DFT results

formula  symmetry  method  result  experiment
LiAlO2 (lithium aluminate)  P4/nmm  r2SCAN+rVV10  E_f -2.9 eV atom⁻¹  LiAlO2 (P41212): formation enthalpy -1190 kJ/mol (298 K, Kubaschewski's thermochemical tables)
BaCl3  R-3m  GGA-PBE  theoretical density 3.71 g/cc; formation energy ΔEcp relative to the most competing phases 282 meV/atom; E_coh 3.24 eV atom⁻¹; Fermi-level density of states 0.51 per eV per atom  -